Computed values

r2SCAN+rVV10 predicts that melt-quenched amorphous S50Sb40Te10 (remark: a learned potential made the glass) has an average S Born effective charge Z* of -2.31 e, an average Sb Born effective charge Z* of 3.33 e and an average Te Born effective charge Z* of -1.80 e.
r2SCAN+rVV10 predicts that In2SSe2 (space group Cc) has a bulk elastic modulus of 28 GPa.
r²SCAN gives Ba3Zn4Si2 (space group C2/m) a magnetization M of 0.07 μ_B/atom.
GGA-PBEsol gives Al3Cu2HfNiSc2(010) (space group Amm2) (17.9 Å thin film) an E_vac − EF of 3.62 eV.
r2SCAN with HSE06 band edges predicts that C on O's site in NaGaO2 (space group Pna21) (site 4a at 0.04 0.59 0.36) (remark: further charges may be stable) has a (4+/3+) defect level below the bottom of the conduction band of 3.62 eV, a (3+/2+) defect level below the bottom of the conduction band of 3.43 eV, a (2+/0) defect level above the top of the valence band of 2.06 eV, a (2+/0) defect level below the bottom of the conduction band of 2.60 eV, a (0/1−) defect level above the top of the valence band of 3.84 eV and a (0/1−) defect level below the bottom of the conduction band of 0.82 eV.
GGA-PBEsol predicts that AgVZr (space group P4/nmm) has a C33 of 158.6 GPa, a C44 of 30.43 GPa, a polarization-averaged intraband plasma energy of 4.156 eV, an in-plane Drude plasma frequency of 4.514 eV, an intraband plasma energy for polarisation parallel to the c axis of 3.329 eV and an orientationally averaged ρλ figure of merit of 11.68 10⁻¹⁶ Ω m².
r²SCAN gives AgSc3Zn8 (space group R3m) a real part of the dielectric function at 633 nm of -10 and an imaginary permittivity ε″ at 633 nm of 17.
r²SCAN gives Mg5Rh2Ag (space group Pbam) a rhodium 4d occupation number per atom of 9.0, a DOS-weighted average of E − EF over occupied Rh 4d states of -1.98 eV, a silver 4d occupation number per atom of 9.9 and a DOS-weighted average of E − EF over occupied Ag 4d states of -5.76 eV.
r²SCAN gives CeCuSTe (space group P21/c) an average QTAIM charge of Ce of 1.78 e, an average QTAIM charge of Cu of 0.25 e, an average QTAIM charge of Te of -0.83 e and an average QTAIM charge of S of -1.21 e.
r2SCAN+rVV10 gives C7H7ClN2S (space group P-1) a distance to the convex hull of 237 meV/atom, an energy of cohesion of 4.77 eV per atom and a density of 1.55 g/cm^3.
r2SCAN+rVV10 gives R-3 Mo3Te4(01-12) on top of Fm-3m Au(110) a work of separation (WoS) of 1.39 J/m2, a minimum atom–atom distance between film and substrate of 2.71 Å and a contact potential difference Φ(film) − Φ(substrate) of 0.211 eV.
r²SCAN predicts that ordered Zr0.5Ti0.5 (space group P-6m2) has a vF (rms) of 3.64 10⁵ m/s, an ωp,a of 3.85 eV, a plasma frequency along the b axis of 3.85 eV and a c-axis plasma frequency of 3.60 eV.
HSE gives Co_Al in melt-quenched amorphous Al25Hf12.5O62.5 (remark: this method missed its lab check; a learned potential made the glass) a standard deviation of the site distribution of vertical levels for the +1 to 0 transition, referenced to the valence band top of 0.49 eV, a standard deviation of the site distribution of vertical levels for the 0 to -1 transition, referenced to the valence band top of 0.59 eV, a standard deviation of the site distribution of vertical levels for the -1 to 0 transition, referenced to the valence band top of 0.22 eV and a standard deviation of the site distribution of vertical levels for the -2 to -1 transition, referenced to the valence band top of 0.26 eV.
r²SCAN predicts that Ge2LaPtZn (space group I-4m2) has a size of the Zn NMR quadrupolar coupling CQ of 6.09 MHz, a highest ν_NQR(Zn) of 1.83 MHz, a principal EFG component Vzz at the Ge site of 6.77 ×10²¹ V/m², a size of the Ge NMR quadrupolar coupling CQ of 32.1 MHz and a highest ν_NQR(Ge) of 5.34 MHz.
evGW@r2SCAN gives silver hexafluorotantalate (space group R-3m) a calculated Eg of 8.48 eV.
r²SCAN predicts that Bi2NiPdSr(10-1) (space group P21/m) (nonmagnetic calculation) has an E_vac − EF of 3.10 eV.
r²SCAN predicts that Ba4LaNb3O12 (space group Fmm2) has an electronic density of states at the Fermi level N(EF) of 0.15 per eV per atom.
r²SCAN gives GeV12Zn3 (space group Pmmm) an average Bader volume of V of 12.6 Å³, an average Bader volume of Zn of 16.4 Å³ and an average Bader volume of Ge of 19.1 Å³.
PET-OMAD-S+D3(BJ) (machine-learned potential) predicts that Br4Cs2I2Te (space group C2/m) has a wavenumber of the lowest-lying optical phonon at the Brillouin zone centre (negative if imaginary) of 19.46 cm^-1.
HLE17 predicts that a sheet of Br2SeSr2 (space group R-3m) (thickness 1 layer) has a calculated Eg of 4.36 eV.
HSE06 with spin–orbit coupling predicts that holes in tungstic oxide (space group P-421m) has a thermoelectric power at 300 K and a carrier density of 1e+18 cm⁻³ of 662 uV/K, a thermoelectric power at 300 K and a carrier density of 1e+19 cm⁻³ of 463 uV/K, a thermoelectric power at 300 K and a carrier density of 1e+20 cm⁻³ of 265 uV/K and a thermoelectric power at 300 K and a carrier density of 1e+21 cm⁻³ of 79 uV/K.
r²SCAN gives PbSe4Sr4Te (space group I4/m) a density of 5.207 g/cm^3, a mean nearest-neighbour distance of 3.105 Å, a unit-cell edge length a of 10.04 Å, a unit cell dimension c of 6.332 Å, a mean Se–neighbor distance (6 nearest neighbors) of 3.156 Å and a mean Te–neighbor distance (6 nearest neighbors) of 3.245 Å.
r2SCAN+rVV10 gives SiTe6Ti (space group C2/m) a bulk elastic modulus of 26 GPa.
SevenNet-0+D3(BJ) (machine-learned potential) gives copper germanium selenide (space group Cc) a cell volume per atom of 21.3 Å³/atom. In the lab, it shows a volume of 21.48 Å³/atom (293 K, diffraction).